First-principles data

[HSE06@PBE] (112̄0) SnGe₂SeTe₂ surface (P3m1), slab thickness = 4.2 Å: calculated electronic band gap = 1.35 eV
[r2SCAN] Ir₂Te₃ (Pbcn): bulk modulus = 132 GPa
[PBEsol] AlCuSe₂ (R3̄m): lowest zone-center optical phonon frequency (negative if imaginary) = 74.30 cm^-1
[r2SCAN+U+rVV10] FeBr3 (R-3): mass per unit volume = 4.47 g/cc, energy relative to the most stable decomposition products = -29 meV/atom; vs lab value: density = 4.5 g/cm³ (hexagonal)
[HSE06] NbNaO₃ (phase Q): calculated electronic band gap = 3.83 eV; vs lab value: band gap = 3.52 eV (orthorhombic perovskite, powder, UV-vis diffuse reflectance)
[r2SCAN] Sr3Lu2O5Cl2 (I4/mmm): mass per unit volume = 5.84 g/cc, energy relative to the most stable decomposition products = 55 meV/atom, E_coh = 5.86 eV per atom
[PBEsol] Al₃GaSb₄ (P4̄m2): bulk modulus = 53 GPa
[PBE] SnNbS₄, isolated sheet: workfunction = 5.83 eV
[SevenNet-0+D3(BJ) (machine-learned potential)] NbS₂Cl₂ (C2/m), isolated sheet, 2-layer stack: cleavage energy = 0.34 J/m²
[r2SCAN+U] CuMn2F6 (P2/c): magnetization M = 1.00 μB/atom
[PBE] LaLi₃Sb₂ (P3̄m1): volume per atom = 23.2 A^3/atom
[PBE] Sr₂Ba₃Ge₃ (Ima2): formation energy from the elements = -0.52 eV per atom